1. fcc silver: PBEsol bulk modulus 119 GPa [experimental value: bulk modulus = 101.2 GPa (single crystal, from literature single-crystal elastic constants)]
2. Y4CdHg3 (Im-3m): PBEsol bulk modulus 71 GPa
3. ZnSe (Fm-3m): PBEsol bulk modulus 83 GPa [experimental value: ZnSe (F-43m): bulk modulus = 64 GPa]
4. LuIn3 (Pm-3m): PET-OMAD-S (machine-learned potential) bulk modulus 63 GPa